r2SCAN+rVV10 gives ruthenium diselenide (Pnnm) a frequency of the strongest Raman line of 200 cm⁻¹, a scattering efficiency of the strongest Raman line above 50 cm⁻¹ of 18993.2 10⁻⁹ per cm and steradian, a scattering efficiency of all the Raman lines above 50 cm⁻¹, longitudinal ones aside of 25926.5 10⁻⁹ per cm and steradian, a share of the strongest Raman line in the area of all above 50 cm⁻¹, longitudinal ones aside of 73 % and a highest vibration at Γ, without the longitudinal shift of 286 cm⁻¹. Experiment gives unstrained AlAs (zincblende, F-43m) a bulk modulus of 77 GPa. PBEsol predicts that B3 aluminum arsenide (uniaxial strain ε = +4.5% along [001]) has a bulk modulus of 67 GPa. In experiments on AlSb (F-43m), the smallest direct gap is 2.2 eV. HSEsol predicts that aluminum antimonide (F-43m) has a computed smallest direct gap of 2.330 eV. r2SCAN gives VTcO6 (P1) a static dielectric constant of 32. PBE predicts that Al3P2As (I-4m2) has a hole mass (harmonic mean over directions) of 0.313 m_e. r2SCAN predicts that LuYS3 (Pnma) has a formation energy of -2.3 eV per atom. r2SCAN+rVV10 predicts that Rb2PbSnO3 (R3m) has a magnetic moment of 0.0 μB per atom. PBEsol gives YGaN2 (P3m1) (-2.25% (11-20) biaxial strain) a lattice constant a of 3.485 Å, a lattice constant c of 5.327 Å, a density of 5.402 g/cm³, a mean distance to the nearest neighbour of 2.000 Å, a shortest distance from N to its first shell of neighbours of 1.905 Å and a longest distance from N to its first shell of neighbours of 2.295 Å. r2SCAN predicts that Sr3Ga2Se6 (C2/c) has a least direct gap in r2SCAN, from whose bands the model starts of 2.63 eV. In the lab, GaAlO3 (alloy, R-3c) shows a band gap of 6.45 eV (film, XPS energy-loss onset). PBE+D3 gives GaAlO3 (R32) a computed widest gap near the Fermi level of 3.765 eV and a computed gap between filled and empty levels of 3.765 eV. HSE06 gives indium(I) tetrafluoroborate (I41/amd) a computed band gap of 5.3 eV. r2SCAN+rVV10 gives Y3Se4 (Pm-3m) a density of 5.24 g/cm³, an energy above competing phases of 93 meV/atom, a cohesive energy of 5.49 eV/atom and a states at Fermi level of 0.21 per eV per atom. a learned potential, on a structure that the potential relaxed and DFT didn't gives Ca2YCu3O6 (C2/m) a volume by a learned potential, on a structure that it relaxed and DFT didn't of 11.66 Å³ per atom, a formation energy by a learned potential, on a structure that it relaxed and DFT didn't of -2.179 eV per atom and an energy above rivals by a learned potential, on a structure that it relaxed and DFT didn't of 81 meV per atom. the study of a defect (r2SCAN, against HSE06's band edges) gives Tl on Pb's site in Pb4PtZr3O12 (R3c) a defect's formation energy in mid-gap, under the growth that favours it of 0.52 eV and a defect's classical barrier to capture of 0.11 eV. Experimentally, CrSBr (orthorhombic FeOCl-type, Pmmn) has an ordered moment of 3.09 μB (for Cr, 1.8 K, neutron powder diffraction). Experimentally, CrSBr (orthorhombic layered van der Waals, Pmmn) has a saturation moment per atom of 0.9167 μB (single crystal, in a saturating field, magnetization). r2SCAN predicts that chromium sulfide bromide (P42/mmc) has a largest atomic moment of 2.82 μB, a magnetisation of 0.54 T and a lead of parallel spins over the best other order of 2 meV per magnetic atom. phonons alone in PBEsol, at 300 K gives LaMgSn (I4/mmm) a mean free path of electrons at 300 K of 5.3 nm. When SrBiO2Cl (Cmcm) is measured, the band gap is 3.5 eV (powder). HSE06+D3 predicts that SrBiO2Cl (Cmcm) has a computed least direct gap of 4.72 eV, a computed band gap with spin-orbit coupling of 4.34 eV, a density of 6.37 g/cm³ and an energy above competing phases of -57 meV/atom. When unstrained Si (Fd-3m) is measured, the shear modulus is 64.1 GPa, the Young's modulus is 161 GPa (polycrystal) and the Poisson's ratio is 0.23 (polycrystal). When unstrained Si (cubic, Fd-3m) is measured, the longitudinal speed of sound is 9 km/s. PBEsol gives hexagonal diamond silicon (P63/mmc) (+3% (10-10) biaxial strain) a shear modulus (Hill average) of 57.76 GPa, a Young's modulus (Hill average) of 138.1 GPa, an energy relative to the unstrained cell of 22.82 meV/atom, a mean in-plane stress, positive in tension of 5.812 GPa, a Poisson's ratio (Hill average) of 0.195 and a longitudinal speed of sound in a polycrystal of 8.273 km/s. PBEsol gives AgBPb (P63/mmc) a density of 9.573 g/cm³, a mean distance to the nearest neighbour of 2.560 Å, a lattice constant a of 3.979 Å, a lattice constant c of 8.245 Å and a mean distance from the Pb site to its 3 nearest neighbours of 2.297 Å. PBEsol gives LiN (Immm) a ratio of the highest to the lowest resistivity by direction of 5.51, a phonon-limited resistivity at 300 K along the best direction of 10.05 μΩ cm, a resistivity at 300 K of a square wire 8 nm wide of 15.0 μΩ cm, a Drude lifetime of the electrons at 300 K of 15.6 fs, a plasma energy in PBEsol of 3.81 eV and a phonon-limited resistivity at 77 K by Ziman's formula of 1.43 μΩ cm. Pollmann-Büttner model on r2SCAN, with the ions' screening gives defect chalcopyrite zinc gallium selenide a binding energy of the direct exciton with the ions' screening of 0.0201 eV and a radius of the direct exciton with the ions' screening of 35.7 Å. revPBE predicts that CaCd2P2 (P-3m1) (using the CaZn2P2 cell parameters) has a computed smallest direct gap of 1.119 eV. PBE predicts that WCo2Ag (P4/mmm) (using the TaCo2Ag cell parameters) has a magnetic moment of 0.0 μB per atom. PBE gives Ba3Hf3Al2C2 (P-4m2) a density of 6.874 g/cm³, a mean distance to the nearest neighbour of 2.613 Å, a lattice constant a of 4.789 Å, a lattice constant c of 10.80 Å and a mean distance from the C site to its first shell of neighbours of 2.144 Å. In the lab, Cs2AgBiBr6 (Fm-3m) shows a smallest direct gap of 2.5 eV (film, optical absorption). GLLB-SC predicts that cesium silver bismuth bromide double perovskite has a computed smallest direct gap of 3.421 eV. r2SCAN+rVV10 predicts that RbHg2SbBr2 (Amm2) has a magnetic moment of 0.0 μB per atom. r2SCAN gives CrB-type calcium monosilicide a magnetic moment of 0.0 μB per atom. PBE gives BaCaSnS4 (I-4) a density of 3.37 g/cm³ and a cohesive energy of 4.08 eV/atom. r2SCAN gives LiHf2N3 (Cmcm) a magnetic moment of 0.0 μB per atom. SevenNet-0 (machine-learned potential) predicts that RbNa3Mg4F12 (Im-3m) has a volume of 13 Å³ per atom. HSE06 gives Mg2Be2TeSe3 (C2) a magnetic moment of 0.0 μB per atom. HSE06 predicts that lithium metaphosphate (Ama2) has a computed band gap of 7.6 eV.